Sn6SiO8 (space group F-43m) by HSE06 -> volume 19 Å³ per atom; vs measured: Sn6SiO8 (P63mc): volume = 18.77 Å³/atom (diffraction)
AlIr2CeSi (space group P4/nmm) by PBE -> magnetic moment 0.1 Bohr magnetons per atom
CsKH2F4 (space group I422) by PBEsol -> volume 16 Å³ per atom
Th2N2Se (space group P-3m1) by HSE06, on r²SCAN's cells -> dE_g/dP (HSE06) -10 meV per GPa, dE_g/d(ln V) (HSE06) 1.19 eV
Al3N2As (space group P3m1) by PET-MAD-S 1.6 (machine-learned potential) -> formation energy -0.9 eV atom⁻¹
MoTe2, isolated sheet, uniaxial strain of +0.8% in the sheet plane, transverse to the shortest primitive vector by PBEsol -> frequency of the lowest Γ-point optical mode (negative values denote imaginary frequencies) 117.6 1/cm
SnGaCaH (space group P3m1) by PET-OMAD-S (machine-learned potential) -> bulk elastic modulus 45 GPa
SrCaMn2O6 (space group Pmn21) by r²SCAN+U -> volume 11 Å³ per atom
NiCdF6 (space group R-3) by r²SCAN+U -> magnetic moment 0.0 Bohr magnetons per atom
ZrHfNaN3 (space group C2/m) by HSE06 -> theoretical band gap 1.5 eV
MgVO6P (space group P1) by r2SCAN -> D_calc 3.50 g/cm³, E_coh per atom 5.53 eV atom⁻¹
Al2CGe (space group P63/mmc) by AM05 -> frequency of the lowest Γ-point optical mode (negative values denote imaginary frequencies) 65.17 1/cm
OsNi2Ta (space group Pmmn) by r2SCAN -> volume 13 Å³ per atom
AuF5 (space group C2/c) by r²SCAN+rVV10 (remark: the magnetic order is undecided) -> highest magnetic moment on any atom 0.15 μB, magnetisation μ0M 0.08 T, Fermi-level spin polarization magnitude 51 %, min(E_non-FM) − EFM 4 meV per magnetic atom
NbTaCP (space group P-6m2) by PET-OMat-S (machine-learned potential) -> mixing energy relative to TaNbC2 and TaNbP2 in the P-6m2 structure 335.6 meV per atom
ZrTa3C4 (space group P21/m), neutral C vacancy (next to 5 Ta and 1 Zr), 32-atom cell by r2SCAN -> DOS within ~0.4 eV of EF 0.298 states/eV per atom